BaAu₂SnSeS₃ [P1, no. 1], holes
functional: r2SCAN with spin–orbit coupling
remark: The undoped crystal's own electrons and holes change the coefficient by 10 μV/K or more up to 10¹⁸ per cm³ at 900 K, and the second set's often at heavier doping and lower temperature too. Those values hang on the gap, and on giving electrons and holes the same relaxation time. r2SCAN usually makes a gap too narrow. HSE06 gives these bands a gap of 1.42 eV
peak τ-scaled power factor σS²/τ at room temperature: 3.9 ×10¹⁰ W/(m K² s)
peak τ-scaled power factor σS²/τ at 600 K: 10 ×10¹⁰ W/(m K² s)
peak τ-scaled power factor σS²/τ at 900 K: 16 ×10¹⁰ W/(m K² s)

Zr₃NiO [Cmcm, no. 63], (001) plane strained biaxially by +2%
functional: vdW-DF2
density of states within about 0.2 eV of the Fermi energy: 0.845 states/eV per atom
strain energy E_s: 10.32 meV/atom
average of the two in-plane principal stresses (tension taken as positive): 4.696 GPa

BiGaO₃ [P2₁/c, no. 14]
functional: r2SCAN
6s orbital population per Bi atom (occupied states): 1.7
occupied Bi 6s band centre relative to the VBM: -8.03 eV
6p orbital population per Bi atom (occupied states): 1.3
occupied Bi 6p band centre relative to the VBM: -3.32 eV
4s orbital population per Ga atom (occupied states): 0.5
occupied Ga 4s band centre relative to the VBM: -5.61 eV

Mg2HgCdSe4 [I-42m], electrons
functional: r2SCAN with spin–orbit coupling
Seebeck coefficient (1e+18 cm⁻³ doping, 600 K): -346 uV/K
Seebeck coefficient (1e+19 cm⁻³ doping, 600 K): -165 uV/K
Seebeck coefficient (1e+20 cm⁻³ doping, 600 K): -52 uV/K

SrFe₂(SeO₃)₄ [P2/m, no. 10]
functional: r2SCAN+U
stiffness coefficient c11: 81.2 GPa
stiffness coefficient c12: 27.2 GPa
stiffness coefficient c13: 27.1 GPa
stiffness coefficient c22: 179 GPa
stiffness coefficient c23: 28.4 GPa
stiffness coefficient c33: 83.2 GPa

Sr₂Ca₃P₄ [P2₁/c, no. 14]
functional: r2SCAN
mean atomic volume: 24.9 Å^3/atom

BeCdGeS4 [I-4]
functional: r2SCAN
calculated density: 3.647 g/cc
average nearest-neighbor distance ⟨d_NN⟩: 2.194 Å
lattice constant a: 5.515 Å
lattice parameter c: 9.651 Å
average bond length from S to its 2 closest atoms: 2.173 Å

InMoSbO₆ [P4₂nm, no. 102]
functional: r2SCAN
largest sphere-integrated spin magnetisation: 1.06 Bohr magnetons
energy of the lowest competing magnetic order relative to the lowest altermagnetic order: -1.2 meV per magnetic atom

ZrTiAs [I4/mmm, no. 139]
functional: r2SCAN
ω_p: 3.6 eV
⟨v_F²⟩^(1/2): 0.45 ×10⁶ m/s
logarithmic average phonon frequency ω_log: 23 meV
ħω̄_2: 27 meV
electron-phonon coupling constant λ times mean square phonon energy: 150 meV²
phonon energy at which the cumulative electron-phonon coupling λ(ω) reaches half its total: 25 meV

In2H2Te2SO11 [C2/c]
functional: r2SCAN+rVV10
mean atomic volume: 12.9 Å^3/atom
experiment: volume 13.00 Å³/atom (293 K, diffraction)

GaTiF₆ [P1̄, no. 2]
functional: r2SCAN+U shifted to the HSE06 gap
zero-frequency electronic refractive index: 1.49
electronic dielectric constant: 2.23
refractive index at 589 nm: 1.50
long-wavelength Δn: 0.015
birefringence at a wavelength of 589 nm: 0.015
constringence: 63

BaPdGa₃ [I4mm, no. 107]
functional: r2SCAN
spectral width of the indefinite-permittivity range: 0.00 eV
mean imaginary part of the interband dielectric function from 800 to 2500 nm: 37

Sc₄RuPd₂Sn [R3̄m, no. 166]
functional: r2SCAN
electric field gradient V_zz at Ru: 4.34 ×10²¹ V/m²
η_Q(Ru): 0.00
magnitude of the Ru quadrupole coupling constant: 48.3 MHz
position of the highest-frequency peak in the ruthenium NQR spectrum: 14.5 MHz
electric field gradient V_zz at Pd: -1.38 ×10²¹ V/m²
η_Q(Pd): 0.00

LaEuSe2 [R-3m]
functional: HSE06
calculated energy gap: 0.00 eV

SrGaSn [P6₃/mmc, no. 194]
functional: r2SCAN
L*: 79
CIELAB red-green coordinate a*: -1
CIELAB b* (+ yellow, − blue): 0.00
C*: 1

C₂₂H₂₀Mn₂N₄O₁₂P₂ [P1̄, no. 2]
functional: r2SCAN+rVV10
magnetic ordering temperature in the mean-field approximation: 14 K
Curie–Weiss θ: -14 K
magnon bandwidth W: 0.84 meV
maximum magnon propagation speed: 0.57 km s⁻¹